Calculated properties

Q: What does HSE06 hybrid DFT give for the point defect V(Al) in zinc blende AlP (F-43m)?
A: The (3+/+) transition level above the valence band is 0.77 eV, the (3+/+) transition level below the conduction band is 1.52 eV, the (+/-) transition level above the valence band is 1.33 eV, the (+/-) transition level below the conduction band is 0.96 eV, the (-/2-) double acceptor level above the valence band is 1.50 eV and the (-/2-) double acceptor level below the conduction band is 0.79 eV.

Q: What does DFT (PBEsol) give for HfIrMgTl (F-43m) (using the MgHfIrAl cell parameters)?
A: The lowest optical phonon frequency at Γ (imaginary shown as negative) is 149.6 cm^-1 and the Δn (n_e − n_o) is 0.000.

Task: estimate the r2SCAN shifted to the HSE06 gap result for F₆K₃Pu (P2₁/c).
Answer: direct-transition absorption onset at α = 1 × 10⁴ cm⁻¹ 5.93 eV, theoretical excess of the optical onset over the energy gap 2.24 eV, direct-transition absorption onset at α = 10 × 10⁴ cm⁻¹ 6.24 eV, direct absorption coefficient at 589 nm 0.00 per μm and ideal solar conversion efficiency of a 0.5 micron thick PV cell without phonon-assisted absorption 0.0 %

Q: What does r2SCAN+rVV10 give for Cd3SeS2 (P-3m1)?
A: The ρ_calc is 6.38 g/cm³, the E_compound − E_competing phases is 52 meV/atom and the cohesive energy of the solid is 2.85 eV per atom.

Task: estimate the r2SCAN+U+rVV10 result for Cl₆K₄V (P4/mnc).
Answer: in-plane electron effective mass m*_ab 21 mₑ

Task: estimate the r2SCAN+rVV10 result for RbAgO(110) grown on LaSeF(0001).
Answer: ideal work of separation (W_sep) 0.65 J/m^2, minimum interfacial distance 2.19 Å and interface dipole -0.95 eV

Q: What does r2SCAN meta-GGA give for FeCo2Pt (I4/mmm)?
A: The magnetization is 1.70 T and the Fermi-level spin polarization is -65 %.

Task: estimate the CHGNet 0.3.0 (machine-learned potential) result for NbAs (I41md) (+2% biaxial strain in the (110) plane, other dimensions held) (remark: without LO-TO splitting).
Answer: maximum zone-center phonon frequency (no LO-TO splitting) 148 cm^-1
Experiment gives unstrained NbAs (non-centrosymmetric body-centred tetragonal (NbAs type), I41md) a highest zone-centre phonon of 268.2 cm⁻¹ (single crystal, 300 K, polarized micro-Raman).